Computed values

## Li9Al4 (C2/m)
DFT-r2SCAN results
average volume per atom: 17 Å³/atom
lab value: volume = 17.16 Å³/atom (298 K, diffraction)

## Ca2LaCu2GaO7 (Ima2)
DFT-r2SCAN results
average volume per atom: 13 Å³/atom

## cyclohexasulfur (S)
BEEF-vdW results
average volume per atom: 30 Å³/atom
lab value: volume = 23.56 Å³/atom (183 K, diffraction)

## rock-salt ZnS (Fm-3m), no spin
r2SCAN+rVV10 results
average volume per atom: 16 Å³/atom
lab value: ZnS (16-layer polytype, P63mc): volume = 19.78 Å³/atom (diffraction)

## U2Ni2In (P4/mbm), +2.4% biaxial strain in the (001) plane
PET-OMat-S (machine-learned potential) results
average volume per atom: 19 Å³/atom

## C14H12BBrN2O2 (C2/m)
r2SCAN+rVV10 results
average volume per atom: 10 Å³/atom

## AgZnAl2 (R3m)
DFT-r2SCAN results
average volume per atom: 16 Å³/atom

## La2Rh2Ir3B4 (Fmmm)
DFT-r2SCAN results
average volume per atom: 14 Å³/atom

## Rh2TiAl (Fm-3m)
DFT-r2SCAN results
average volume per atom: 14 Å³/atom

## TiMoGe2Si2 (Amm2)
DFT-PBEsol results
average volume per atom: 14 Å³/atom

## Ga3Al2AsSb4 (R3m)
DFT-HSE06 results
average volume per atom: 28 Å³/atom

## Hg2GeO4 (Fddd)
r2SCAN+rVV10 results
average volume per atom: 14 Å³/atom
lab value: volume = 14.35 Å³/atom (diffraction)

## IrAuS4 (P2/m)
DFT-PBEsol results
average volume per atom: 18 Å³/atom

## Au6ZnCu2 (P-1)
DFT-PBEsol results
average volume per atom: 15 Å³/atom

## ordered MgIn0.5Al0.5 (R-3m)
DFT-r2SCAN results
average volume per atom: 21 Å³/atom

## Na2Pd6B (Fm-3m)
DFT-r2SCAN results
average volume per atom: 15 Å³/atom

## ordered CsK0.5Rb0.5AgP (Pm)
AM05 results
average volume per atom: 32 Å³/atom

## FePt2Co (Pmmm)
vdW-DF-cx results
average volume per atom: 13 Å³/atom

## ZrGeO4 (Cmmm), at 2 GPa
DFT (LDA) results
average volume per atom: 11 Å³/atom
lab value: ZrGeO4 (I41/a) at ambient pressure: volume = 10.41 Å³/atom (diffraction)

## RhIr5 (P4/mmm)
DFT-r2SCAN results
average volume per atom: 14 Å³/atom

## Ru2CrGe (P4/mmm)
DFT-r2SCAN results
average volume per atom: 13 Å³/atom

## Al3BN3Sb (Amm2)
MACE-MPA-0 (machine-learned potential) results
average volume per atom: 14 Å³/atom

## Ag2InGaS4 (I-4)
DFT-r2SCAN results
average volume per atom: 23 Å³/atom

## La2B2O4SeS (Cm)
DFT-r2SCAN results
average volume per atom: 22 Å³/atom

## ordered InSi0.25Ge0.75P (Cm)
DFT-r2SCAN results
average volume per atom: 25 Å³/atom

## Fe3Pb (P4mm)
MACE-MPA-0 (machine-learned potential) results
remark: not the ground state; doubtful
average volume per atom: 15 Å³/atom

## hexagonal FeGe (P6/mmm)
optB86b-vdW results
average volume per atom: 14 Å³/atom
lab value: FeGe (P213): volume = 12.89 Å³/atom (diffraction)

## ordered Ga0.5Al0.5Te (Cm), no spin
r2SCAN+rVV10 results
average volume per atom: 31 Å³/atom

## Ba3GdInS6 (R-3c)
r2SCAN+rVV10 results
average volume per atom: 27 Å³/atom
lab value: volume = 26.42 Å³/atom (153 K, diffraction)

## B2 NiTi, at 4 GPa
DFT-PBEsol results
average volume per atom: 13 Å³/atom
lab value: NiTi (P21/m) at ambient pressure: volume = 13.64 Å³/atom (diffraction)

## BaAs (P-6m2)
DFT-r2SCAN results
average volume per atom: 37 Å³/atom

## orthorhombic Bi2Se3 (Pnma)
GFN1-xTB (tight binding) results
remark: doubtful: it relaxed to a cell whose proportions differ from the given one's by over 8%
average volume per atom: 25 Å³/atom
lab value: volume = 28.11 Å³/atom (diffraction)